MnLi2F4 [Fd-3m] by r2SCAN+U -> crystallographic density Dx 3.20 g cm⁻³, energy relative to the most stable decomposition products 60 meV/atom
GdCs5S4 [P-421c] by GGA-PBE -> maximum local magnetic moment 6.91 μ_B, saturation magnetic polarisation Js 0.16 T, E(lowest non-FM order) − E(FM) 0.0 meV per magnetic atom
InI [Cmcm] by r2SCAN meta-GGA -> crystallographic density Dx 5.31 g cm⁻³, energy relative to the most stable decomposition products -42 meV/atom, cohesive energy Ec 2.37 eV per atom; vs measured: density 5.32 g/cm³, cohesive energy 2.35 eV per atom
VZrC2 [P4/mmm] by GGA-PBEsol (remark: without LO-TO splitting) -> highest-frequency Γ mode without LO–TO splitting 736 cm⁻¹
wurtzite BP [P63mc], biaxially strained by -1% in the (0001) plane by GFN1-xTB (tight binding) -> lowest Γ-point phonon frequency excluding acoustic modes (imaginary reported as negative) 192.1 cm⁻¹
rock-salt ZrC [Fm-3m], at 4 GPa by MACE-MPA-0 (machine-learned potential) (remark: without LO-TO splitting) -> highest-frequency Γ mode without LO–TO splitting 372 cm⁻¹; vs measured: ZrC (Fm-3m) at ambient pressure: zone-centre TO phonon 13 THz (zone-centre optical mode, TO and LO not distinguished)
Eu2SrCl6 [Immm] by r2SCAN meta-GGA -> theoretical lowest direct bandgap 1.59 eV
Ni2ScHo2 [C2/m] by r2SCAN meta-GGA -> volume per atom 20.6 Å3/atom
Y2O6C2 [C2/m] by r2SCAN meta-GGA -> volume per atom 12.0 Å3/atom
fergusonite YNbO4 [C2/c] by r2SCAN meta-GGA -> crystallographic density Dx 5.53 g cm⁻³, energy relative to the most stable decomposition products -113 meV/atom, cohesive energy Ec 7.12 eV per atom; vs measured: density 5.52 g/cm³
Hf2GeSi3N8 [Pm] by PET-OMat-S (machine-learned potential) -> E_form -1.03 eV per atom
Be2H2S3O12 [P1] by GGA-PBE -> volume per atom 12.8 Å3/atom
CuLiF4 [I4/mcm] by r2SCAN meta-GGA -> static k value 16.4
Pb2S6O10 [P1] by GGA-PBE -> volume per atom 19.3 Å3/atom
Al2Zn2La [I4/mmm], (103) surface by r2SCAN meta-GGA -> vacuum work function 3.96 eV
BaSrC2O6 [P21/m] by r2SCAN meta-GGA -> magnetic moment per atom 0.00 μ_B/atom
InCuCs2Cl6 [P-6m2] by HSE06 hybrid DFT -> theoretical lowest direct bandgap 1.42 eV
Ga2TeSe [R3m], sheet, 4 layers by r2SCAN+D3(BJ)-ATM -> cleaving energy 0.23 J/m²
YPt3Ga2 [P6/mmm] by r2SCAN meta-GGA -> volume per atom 17.6 Å3/atom
Pd by optB88-vdW (remark: doubtful) -> DOS near EF (about ±0.4 eV) 1.566 states/eV per atom
RbK3Pd2C4 [P3m1] by a learned potential, quasi-harmonic to first order, on a structure that the potential relaxed and DFT didn't -> average linear thermal expansion coefficient at 300 K (machine-learning potential) 19.8 ×10⁻⁶ K⁻¹, MLIP-predicted mode-averaged Gruneisen parameter at T = 300 K 1.16, (∂P/∂T)_V at 300 K from a machine-learned interatomic potential 1.68 MPa/K, a-axis CTE at 300 K (MLIP) 32.5 ×10⁻⁶ K⁻¹, b-axis CTE at 300 K (ML potential) 32.5 ×10⁻⁶ K⁻¹, axial thermal expansivity (1/c)(dc/dT) at 300 K from an ML potential -5.5 ×10⁻⁶ K⁻¹
A15 Nb3Ga [Pm-3n] by SevenNet-l3i5 (machine-learned potential) -> volume per atom 17.6 Å3/atom; vs measured: volume 17.21 Å³/atom (diffraction)
CsP2N3F2 [P31m] by r2SCAN+rVV10 -> magnetic moment per atom 0.00 μ_B/atom
fluorite-type In2Au by GGA-PBEsol -> DOS near EF (about ±0.2 eV) 0.347 states/eV per atom, mean magnitude of the group velocity on the Fermi surface 11.38 10⁵ m/s, Hill-averaged shear modulus GH 22.47 GPa, E_VRH 61.03 GPa, stiffness matrix element C11 96.64 GPa, stiffness matrix element C12 59.08 GPa
ZrLaN2 [Fd-3m] by r2SCAN+rVV10 -> volume per atom 14.6 Å3/atom
MnLiF4 [R3] by r2SCAN+U -> crystallographic density Dx 3.40 g cm⁻³, energy relative to the most stable decomposition products 65 meV/atom
W2TaNb [P4/mmm] by PBE+rVV10L -> volume per atom 16.9 Å3/atom
KAs2O3I [R3m] by r2SCAN+rVV10 -> maximum zone-center phonon frequency without the nonanalytic correction 772 cm⁻¹, differential Raman cross-section per unit volume of the most intense peak between 120 and 400 cm⁻¹ 112.7 10⁻⁹ per cm and steradian, combined scattering efficiency of all Raman peaks from 120 to 400 cm⁻¹ (longitudinal optical phonons omitted) 205.0 10⁻⁹ per cm and steradian, area of the most intense Raman band in the 120–400 cm⁻¹ range as a percentage of the full-spectrum area 10 %
CoSc2 [I4/mcm] by r2SCAN meta-GGA -> maximum local magnetic moment 0.87 μ_B, saturation magnetic polarisation Js 0.00 T, spin polarization ratio at the Fermi energy (absolute value) 0.0 %, E(lowest non-FM order) − E(FM) -17 meV per magnetic atom
Co2K5F12 [P-1] by r2SCAN+U (remark: the magnetic order is undecided) -> maximum local magnetic moment 0.91 μ_B, saturation magnetic polarisation Js 0.04 T, E(lowest non-FM order) − E(FM) 0.0 meV per magnetic atom
SnF [R-3m] by vdW-DF-cx -> E_form -1.51 eV per atom
Al2ScGa3N6 [P31m], biaxially strained by -0.5% in the (0001) plane by GGA-PBE -> mh* (harmonic average over directions) 1.917 m₀